First-principles data

Task: estimate the DD-RSH-CAM result for BAl3P3As (P3m1).
Answer: theoretical band gap 1.31 eV

Q: What does r²SCAN give for the (10-10) surface of NiAs-type MnSe (P63/mmc)?
A: The surface energy is 0.60 J/m².

Task: estimate the r2SCAN+rVV10 result for ZrIBr (Pnnm) (temperature: 300).
Answer: lattice thermal conductivity in its best direction at 300 K by the Boltzmann equation in r2SCAN 12.98 W/(m K), mean lattice thermal conductivity with one isotope of each element at 300 K by the Boltzmann equation in r2SCAN 8.21 W/(m K), share of the heat-carrying phonons' scattering that is by four-phonon collisions at 300 K by the Boltzmann equation in r2SCAN 3.3 %, free path beyond which half of the heat is carried at 300 K by the Boltzmann equation in r2SCAN 71.3 nm, lattice thermal conductivity along a at 300 K by the Boltzmann equation in r2SCAN 10.47 W/(m K) and lattice thermal conductivity along b at 300 K by the Boltzmann equation in r2SCAN 1.00 W/(m K)

Task: estimate the r2SCAN+rVV10 result for RbPtBi (C2/m).
Answer: nearest neighbours (Pt–Bi) 2.69 Å and nearest neighbours (Rb–Pt) 3.23 Å

Task: estimate the r²SCAN result for the interface between crystalline HfTaC2 and a-ZrO2 (remark: a learned potential made the glass).
Answer: work function of the parted electrode 3.157 eV and unrelaxed work of separation 2.225 J/m²

Task: estimate the GGA-PBEsol result for the (010) surface of Cs2CaClI3 (Immm) (6.0 Å film).
Answer: surface energy 0.11 J/m²

Q: What does r2SCAN+rVV10 give for amorphous Hf61Nb39 oxide (remark: a learned potential made the glass)?
A: The electronic dielectric constant is 4.43 and the static dielectric constant is 19.7.

Q: What does r²SCAN give for LiEuLuSe3 (C2/m)?
A: The volume is 24.1 Å³ per atom.

Q: What does r2SCAN+rVV10 shifted to the HSE06 gap give for HgPu2Br6 (C2/m)?
A: The theoretical onset above band gap is 0.09 eV, the direct absorption at 589 nm is 1.1 per μm and the efficiency of an ideal solar cell 0.5 μm thick by direct absorption is 15.9 %.

Q: What does r²SCAN give for Ba3Sr4Au4 (Immm)?
A: The theoretical band gap with spin-orbit coupling is 0.00 eV.

Q: What does r²SCAN give for ZnAlAsS (R3m)?
A: The electronic permittivity by r2SCAN is 6.76.

Task: estimate the r²SCAN result for Y2O2(SO4) (yttrium oxysulfate) (C2/c) (at T = 600 K).
Answer: cubic forces at classical thermal displacements percent of harmonic 18, four phonon percent of heat carrying phonons scattering 18 and tunnelling percent of conductivity 22

Task: estimate the r2SCAN+rVV10 result for K2ThS3 (C2/m).
Answer: hole mass (at 3° from a) 3.1 m_e, hole mass (along b) 4.0 m_e and hole mass (at 3° from the normal to the ab plane) 10 m_e

Q: What does G0W0 with spin-orbit coupling give for MgZn2Te3 (Cc)?
A: The theoretical band gap is 2.75 eV.

Task: estimate the r2SCAN+rVV10 result for IrBr3 (C2/m).
Answer: gap slope with pressure -15.9 meV/GPa, theoretical gap slope with log volume 0.37 eV, theoretical least direct gap slope with log volume 2.09 eV and hydrostatic bulk modulus 23.4 GPa

Task: estimate the r2SCAN+rVV10 result for cubic CABB (remark: has imaginary modes).
Answer: most imaginary phonon frequency -15 cm-1 and highest phonon frequency 187 cm-1

Q: What does r2SCAN+rVV10 give for Cd2Br3F (C2/m)?
A: The mean on site force constant (Cd) is 98 N/m, the mean on site force constant (Br) is 65 N/m and the mean on site force constant (F) is 73 N/m.

Task: estimate the r²SCAN result for Cu3TeS3F (R3m).
Answer: shear modulus 20.5 GPa, Young's modulus 55.9 GPa, Poisson ratio 0.36, density 4.87 g/cm³, hydrostatic bulk modulus 67.1 GPa and universal anisotropy index 1.6

Q: What does r²SCAN give for Y2Ni2Ir2P3 (I-4m2)?
A: The elastic constant (C11) is 299 GPa, the elastic constant (C12) is 128 GPa, the elastic constant (C13) is 94.6 GPa, the elastic constant (C33) is 318 GPa, the elastic constant (C44) is 64.9 GPa and the elastic constant (C66) is 113 GPa.

Task: estimate the HSE06 with spin–orbit coupling result for the interface of Si0.5Ge0.5 with Si, coherently strained to (110)-oriented Si.
Answer: electron barrier from the first layer into the second -0.110 eV, hole barrier from the first layer into the second 0.539 eV, theoretical first layer's gap 0.693 eV and theoretical second layer's gap 1.12 eV
Experimentally, the interface of Si with Si0.5Ge0.5 has a conduction band offset of 60 meV (in size, film, 298 K, superlattice layers thicker than critical thickness, approximate, I-V transport) and a valence band offset of 360 meV (Si0.5Ge0.5's edge is the higher, film, strained, on unstrained Si (y = 0), error 60 meV, in situ x-ray photoemission).

Q: What does r²SCAN give for MgCoRhSn (F-43m)?
A: The elastic constant (C11) is 195 GPa, the elastic constant (C12) is 103 GPa and the elastic constant (C44) is 94.6 GPa.

Q: What does r²SCAN give for ScIrAl (Pnma)?
A: The unscreened plasma energy of free electrons is 3.63 eV, the least unscreened plasma energy over polarisations is 2.28 eV, the lowest plasmon is 16.78 eV, the plasmonic quality −ε1/ε2 at 633 nm is 0.01, the sunlight absorbed by an opaque piece is 42 % and the daylight through a 10 nm film is 25 %.

Q: What does r²SCAN give for a neutral vacancy on the O sublattice in cobalt aluminum oxide spinel (O-rich growth conditions)?
A: The formation energy is 6.45 eV.

Q: What does r²SCAN give for a-Zn0.8Ga0.2O1.1 on a GaN substrate (remark: a learned potential made the glass)?
A: The insulator density is 5.078 g/cm³ and the insulator's optical permittivity is 3.863.

Q: What does r²SCAN give for Yb5Pt3 (P63/mcm)?
A: The permittivity at 633 nm (ε1) is -0.02 and the permittivity at 633 nm (ε2) is 22.

Q: What does MACE-MPA-0 (machine-learned potential) give for HfTa2Mn3 (I4/mmm) (I4/mmm ordering, 67% unlike pairs)?
A: The volume is 14.7 Å³ per atom.

Task: estimate the r2SCAN+rVV10 with HSE06 band edges result for a substitutional C impurity at the Sb site in SrCaMgSbAs (Cmc21) (under the most favorable growth conditions for the defect) (remark: further charges may be stable).
Answer: formation energy with Fermi level at valence band top (charge +3) 3.38 eV, formation energy with Fermi level at valence band top (charge +2) 3.04 eV, formation energy with Fermi level at valence band top (charge +1) 3.16 eV, formation energy with Fermi level at valence band top (charge 0) 3.20 eV and formation energy with Fermi level at valence band top (charge -1) 3.96 eV

Task: estimate the r2SCAN+rVV10 result for C6H10Ag2I2N2S2 (P-1).
Answer: hole mass (at 12° from b) 3.3 m_e, hole mass (at 22° from [10−1]) 3.9 m_e and hole mass (at 18° from the normal to the ab plane) 6.7 m_e

Task: estimate the r2SCAN+rVV10 result for the (111) Ge4Re3Te3 surface (Im-3m).
Answer: surface energy 1.31 J/m²

Q: What does r2SCAN+U give for MgZnV2O6 (Cm)?
A: The effective density of valence states at 300 K is 3.4e+20 per cm³, the distance to the next valence band of its spin is 0.08 eV and the distance to the valence top of the other spin is 1.56 eV.

Q: What does r²SCAN give for Mo5Si3 (pentamolybdenum trisilicide) (P63/mcm)?
A: The bulk modulus is 250 GPa.
Experiment gives Mo5Si3 (I4/mcm) a bulk modulus of 242 GPa (single crystal, average of single-crystal elastic constants).

Task: estimate the r²SCAN result for BaPtF (R-3m) (at 300 K).
Answer: frequency below which heat is carried (50%) 46 cm-1 and frequency below which heat is carried (90%) 95 cm-1